Simulation summary

Al6Zn2Co in P-62m | LDA | volume: 14 Å³/atom
Nb2LaO6 in C2/m | r2SCAN | reflectance (450 nm): 9 % | reflectance (550 nm): 12 % | reflectance (633 nm): 16 % | reflectance (650 nm): 16 %
PdAg2Rb2Cl6 in C2/m | r2SCAN+rVV10 | nearest neighbours (Pd–Cl): 2.31 Å | nearest neighbours (Ag–Cl): 2.43 Å | nearest neighbours (Rb–Cl): 3.19 Å
ZrSe in P6_3/mmc | r2SCAN | elastic constant (C11): 170 GPa | elastic constant (C12): 97.2 GPa | elastic constant (C13): 86.5 GPa | elastic constant (C33): 252 GPa | elastic constant (C44): 133 GPa
hexagonal BN(0001) on CaZn2As2(0001) | r2SCAN+rVV10 | work of separation: 0.473 J/m² | shortest distance across: 2.75 Å | interface dipole: -0.978 eV
silver aluminium telluride (AgAlTe2) in I-42d, uniaxial strain ∥ [110]: +0.8% | r2SCAN | volume: 31 Å³/atom; vs experiment: unstrained AgAlTe2 (I-42d): volume 29.31 Å³/atom (diffraction)
Ni2MnCr in I-4m2 | r2SCAN | magnetisation: 0.26 T | spin polarisation at Fermi level: -73 %
WMo6Cr in P4/mmm | r2SCAN | mean Bader charge (W): -0.18 e | mean Bader charge (Mo): -0.02 e | mean Bader charge (Cr): 0.27 e
GeSe2O6 in P2_1/c, substitutional F impurity at the O site, 4e site (0.29, 0.71, 0.59) | r2SCAN with HSE06 band edges | emission width at 300 K (electron capture at charge +1): 0.88 eV
Bi6TeO12 in R-3 | r2SCAN+rVV10 (remark: without LO-TO splitting) | highest zone-center phonon frequency: 707 cm-1
BaAg5(0001) on Ti2O(0001) | r2SCAN+rVV10 | work of separation: 2.95 J/m² | shortest distance across: 2.83 Å | contact potential: -0.621 eV
Sn2YLa3 in Ibam | r2SCAN | nearest neighbours (Y–Sn): 3.28 Å | nearest neighbours (La–Sn): 3.36 Å
DyRbO2 in R-3m | r2SCAN | vibrational free energy (50 K): 44 meV/atom | vibrational free energy (100 K): 41 meV/atom | vibrational free energy (200 K): 25 meV/atom | vibrational free energy (298 K): 1 meV/atom | vibrational free energy (600 K): -116 meV/atom | vibrational free energy (1000 K): -328 meV/atom
HfZr2TiN4 in P-6m2, (11-20) surface, 4.6 Å film | r2SCAN | density of states within about 0.2 eV of the Fermi level: 0.621 states/eV per atom
Ag2P2O7 in C2/c | r2SCAN | Curie Weiss temperature: -238 K
LaNiIrSnP in P4/nmm | r2SCAN | states at the Fermi level: 0.37 per eV per atom
OsFeRaO6 in P312 | r2SCAN+U | energy above hull: 14 meV/atom | density: 6.82 g/cm³ | formation energy with spin-orbit coupling: -1.800 eV/atom
Sc2Hf3Fe2 in C2/m | r2SCAN | formation energy: 0.0 eV/atom
terbium disulfide (TbS2) in P2_1/c, neutral Tb vacancy, in the terbium-rich limit | r2SCAN | unrelaxed formation energy: 7.79 eV
HfBiSe in P3m1 | r2SCAN+rVV10 | volume: 27 Å³/atom
Rh5CrTi6 in Cmmm | r2SCAN | interband ε2 (3 eV): 16 | interband ε2 (5 eV): 12
Cs2CuCl7 in I4/mmm | r2SCAN+rVV10 | computed band gap: 0.9 eV
Fe2TaHf in Fm-3m | r2SCAN | reflectance (450 nm): 53 % | reflectance (550 nm): 54 % | reflectance (633 nm): 54 % | reflectance (650 nm): 54 %
InAu2Cu2 in C2/m | r2SCAN | interband ε2 (0.5 eV): 68 | interband ε2 (0.75 eV): 25 | interband ε2 (1 eV): 20 | interband ε2 (1.25 eV): 9.1 | interband ε2 (1.5 eV): 5.2 | interband ε2 (2 eV): 8.2
AgPt15Pd4 in P4/mmm | r2SCAN | mean Bader charge (Pd): 0.19 e | mean Bader charge (Pt): -0.07 e | mean Bader charge (Ag): 0.34 e
Ag5Ba2Ge3 in P-4m2 | r2SCAN | absorption of a small sphere in water (400 to 700 nm): 20 μm²/μm³ | absorption of a small sphere in water (700 to 1350 nm): 6.1 μm²/μm³
MnK2Cl4Br2 in I4/mmm, (001) in-plane biaxial strain of -1.2% | r2SCAN | lowest optical phonon at the zone centre (negative if imaginary): -31.87 cm⁻¹
Sn2RuNiNb2 in I-42d, Ru vacancy, optimal growth conditions for forming the defect | r2SCAN with HSE06 band edges | formation energy with Fermi level at valence band top (charge +2): 0.90 eV | formation energy with Fermi level at valence band top (charge +1): 1.44 eV | formation energy with Fermi level at valence band top (charge 0): 2.00 eV
IrNd3 in Pnma | r2SCAN (remark: 4f levels left out) | computed band gap: 0.0 eV
Au4CuSr2Si3 in P-4m2 | r2SCAN | width of hyperbolic range: 0.00 eV | mean interband ε2 from 800 to 2500 nm: 25
IrTlCs2Cl6 in Fm-3m | PBEsol | lowest optical phonon at the zone centre (negative if imaginary): 25.04 cm⁻¹ | mean electronic relative permittivity: 4.497 | long-wavelength refractive index (mean over directions): 2.121 | birefringence (extraordinary less ordinary index): 0.000
orthorhombic calcium zirconium oxide in Pnma, calculated at 600 K | r2SCAN | median free path (heat carriers): 11 nm | median speed (heat carriers): 3.7 km/s | median lifetime (heat carriers): 2.5 ps